Calculated properties

Task: estimate the r2SCAN+U result for InCrO3 (space group R-3) (remark: the magnetic order is undecided).
Answer: largest atomic moment 2.47 μB, magnetisation 0.62 T and lead of parallel spins over the best other order 0.2 meV per magnetic atom
When InCrO3 (Pnma) is measured, the ordered moment is 2.5 μB (for Cr, 1.5 K, neutron powder diffraction).

Q: What does r2SCAN give for orthorhombic Na2CdAcF8 (space group Pmmm, #47)?
A: The magnetic moment is 0.1 μB per atom.

Task: estimate the HSE06 result for a Si_{O} center in glassy ZrAlO (atomic ratio Zr:Al:O = 18.2:18.2:63.6) (remark: this method missed its lab check; a learned potential made the glass; only 3 of 6 sites gave a value).
Answer: standard deviation over sites of the vertical level above valence band (charge 0 to -1) 0.02 eV and standard deviation over sites of the vertical level above valence band (charge -1 to -2) 0.68 eV

Task: estimate the r2SCAN+rVV10 result for orthorhombic K2AuTaSe4 (space group Fddd, #70).
Answer: volume 29 Å³ per atom

Task: estimate the LDA result for cubic AsTe (space group Fm-3m, #225) (+0.5% uniaxial strain along [001]).
Answer: density of states within about 0.2 eV of the Fermi level 0.499 states/eV per atom, mean Fermi velocity 15.80 10⁵ m/s, energy relative to the unstrained cell 0.281 meV/atom and uniaxial stress, positive in tension 0.772 GPa

Q: What does r2SCAN give for orthorhombic TiPd5In4 (space group Cmmm, #65)?
A: The density is 10.09 g/cm³, the energy above competing phases is 40 meV/atom, the cohesive energy is 4.03 eV/atom and the states at Fermi level is 0.50 per eV per atom.

Q: What does r2SCAN+rVV10 give for Ir substituting for Nb in ilmenite-type LiNbO3 (space group R-3) (1 in 8)?
A: The net spin moment of the cell is 2 μB and the largest spin moment on one atom is 0.949 μB.

Task: estimate the r2SCAN+rVV10 result for rock-salt BaTe (space group Fm-3m).
Answer: shear modulus 18.7 GPa, Young's modulus 47.0 GPa, Poisson ratio 0.26, density 5.10 g/cm³, hydrostatic bulk modulus 32.5 GPa and universal anisotropy index 1.6
Experimentally, it has a density of 5.13 g/cm³ (298 K) and a bulk modulus of 29.4 GPa.